Within PET-OMAD-S (machine-learned potential), Sn₂Pb₂SSe₃ in P4mm, no. 99 is found to have a formation enthalpy of -0.49 eV/atom.
TlPbTa3TeO10F2 in P212121 was studied in DFT-r2SCAN, where its aa component of the lattice thermal conductivity tensor at 300 K (BTE with r2SCAN force constants) equals 0.65 W/(m K), its lattice thermal conductivity along the b axis at 300 K (BTE, r2SCAN) equals 0.69 W/(m K), its κL along c at 300 K (r2SCAN-BTE) equals 0.75 W/(m K), its thermal-conductivity-weighted median phonon mean free path at 300 K from r2SCAN BTE calculations equals 0.6 nm, its lattice contribution to the thermal conductivity at 300 K (directional average, single isotope per element, r2SCAN + BTE) equals 0.70 W/(m K) and its r2SCAN BTE 4ph share of heat-carrying phonon scattering at T = 300 K equals 14.0 %.
Within DFT-r2SCAN, RuTa₄ in R3̄m, no. 166 is found to have a modulus of elasticity in shear of 85 GPa and a Young's modulus of elasticity of 226 GPa.
Au3P11 in Cm (at 300 K) was studied in DFT-r2SCAN, where its median speed of heat-carrying phonons along the highest-κ direction equals 1.9 km s⁻¹ and its median phonon lifetime (heat-carrying modes, κ_max direction) equals 1.9 ps.
Ga₇IrBa₂ in P4̄m2, no. 115 was studied in DFT-r2SCAN, where its N_5d(EF) of Ba in states/(eV·Ba atom) equals 0.35, its N_5d(EF) of Ir in states/(eV·Ir atom) equals 0.70, its N_4s(EF) of Ga in states/(eV·Ga atom) equals 0.063 and its N_4p(EF) of Ga in states/(eV·Ga atom) equals 0.24.
Within PET-MAD-S 1.6 (machine-learned potential), AlNaF₄ in Cmcm, no. 63 is found to have an atomic volume of 11.8 A^3/atom. Experimentally, it has a volume of 11.86 Å³/atom (293 K, diffraction).
Within DFT-r2SCAN, VW2MoCr in P21/m is found to have a bulk modulus (K) of 239 GPa.
ThGeS₄ in I4₁/amd, no. 141 was studied in DFT-HSE06, where its calculated Eg (direct) equals 2.08 eV, its calculated band gap in the presence of spin-orbit coupling equals 1.89 eV and its calculated minimum direct band gap with spin-orbit coupling equals 2.02 eV.
YZrO2 in P4/mmm was studied in HISS, where its mean density of states in a window of roughly ±0.2 eV centred on EF equals 0.381 states/eV per atom and its average vF equals 6.471 10⁵ m/s.
Within DFT-r2SCAN, La4CoAg3 in P4/mmm is found to have a compression modulus of 54 GPa.
WMn₃O₆ in R3̄, no. 148 was studied in r2SCAN+U, where its vibrational free energy at 50 K equals 60 meV per atom, its vibrational free energy at 100 K equals 58 meV per atom, its vibrational free energy at 200 K equals 47 meV per atom, its vibrational free energy at 298 K equals 28 meV per atom, its vibrational free energy at 600 K equals -66 meV per atom and its vibrational free energy at 1000 K equals -248 meV per atom.
Ni7Sb in Fm-3m was studied in DFT-PBEsol, where its elastic stiffness constant C44 equals 110.6 GPa, its largest local magnetic moment (spin contribution) equals 0.499 μB, its VRH Poisson's ratio equals 0.333, its vL (polycrystal) equals 5.673 km s⁻¹, its vt (polycrystal) equals 2.840 km s⁻¹ and its θD from the mean sound velocity equals 421.0 K.